DFT results

LAK run on Sr2CdZnO2S2 [P3m1] finished: cell volume per atom = 21.1 A^3/atom
PBEsol run on LiLaPt2Al2 [P-3m1] finished: cell volume per atom = 18.5 A^3/atom
r²SCAN run on In4NPSb2 [R3m], (0001) in-plane biaxial strain of -1.5% finished: cell volume per atom = 26.9 A^3/atom
r2SCANh run on CsCl-type cesium auride finished: cell volume per atom = 39.5 A^3/atom [experiment: volume = 38.71 Å³/atom (diffraction)]
r²SCAN run on Ba4In5 [P63/mmc] finished: cell volume per atom = 36.8 A^3/atom
r²SCAN run on V3CrCo12 [P4/mmm] finished: cell volume per atom = 10.9 A^3/atom
r2SCAN+U run on MgNb2V2O8 [C2] finished: cell volume per atom = 12.8 A^3/atom
PBEsol run on NbZn2Mg [P4/mmm] finished: cell volume per atom = 15.8 A^3/atom
r²SCAN run on Pd2PtBi [P4/mmm] finished: cell volume per atom = 17.4 A^3/atom
r²SCAN run on Mg3ZnV2O8 [R-3m] finished: cell volume per atom = 10.4 A^3/atom
MACE-MPA-0 (machine-learned potential) run on MnAu5Ni6 [Pmm2] finished: cell volume per atom = 14.3 A^3/atom
PET-MAD-S 1.6 (machine-learned potential) run on La2TeS [R3m] finished: cell volume per atom = 29.7 A^3/atom
HISS run on LaY2O4 [Cmcm], (001) in-plane biaxial strain of +1.5% finished: cell volume per atom = 14.9 A^3/atom
PBEsol run on Y3Au2Ag3 [P-62m], +3% uniaxial strain parallel to [11-20] finished: cell volume per atom = 22.1 A^3/atom
r²SCAN run on platinum pernitride [Pa-3], (001) in-plane biaxial strain of +0.8% finished: cell volume per atom = 9.5 A^3/atom
PBEsol run on Nb5Mn4Ni [P4/mmm] finished: cell volume per atom = 13.9 A^3/atom